First-principles data

MnAgCsF7 (space group P21/m); r2SCAN+U; volume per atom: 16.0 Å^3/atom
Cu2LiSi (space group Fm-3m); LDA; volume per atom: 11.2 Å^3/atom [measured: volume = 12.04 Å³/atom (diffraction)]
BaSrO2 (space group P4/mmm), at 12 GPa; AM05; volume per atom: 17.1 Å^3/atom
3C-silicon carbide (space group F-43m); revPBE+D3; volume per atom: 10.5 Å^3/atom [measured: volume = 10.35 Å³/atom (diffraction)]
In2BaTe4 (space group P1); r2SCAN+rVV10; volume per atom: 38.1 Å^3/atom
MgO (space group Fm-3m), -1.2% biaxial strain in the (111) plane; rigid-ion Morse (force field); volume per atom: 9.4 Å^3/atom [measured: unstrained MgO (Fm-3m): volume = 9.34 Å³/atom (296 K, diffraction)]
barium tetraborate (space group Pnma); r2SCAN; volume per atom: 8.9 Å^3/atom
tetragonal titanium hydride, under 2.5 GPa; CHGNet 0.3.0 (machine-learned potential) (remark: doubtful: it relaxed to a cell whose proportions differ from the given one's by over 8%); volume per atom: 7.1 Å^3/atom [measured: TiH2 (I4/mmm) at ambient pressure: volume = 7.25 Å³/atom (diffraction)]
AlBP2 (space group P-4m2); PET-MAD-S 1.6 (machine-learned potential); volume per atom: 15.8 Å^3/atom
PtRb2Se2 (space group Immm); r2SCAN+rVV10; volume per atom: 28.7 Å^3/atom
Cs2TlHgBr2Cl4 (space group I4/mmm); r2SCAN+rVV10; volume per atom: 32.5 Å^3/atom
Pb2Ge2Se3Te3 (space group Cm); PBE; volume per atom: 29.4 Å^3/atom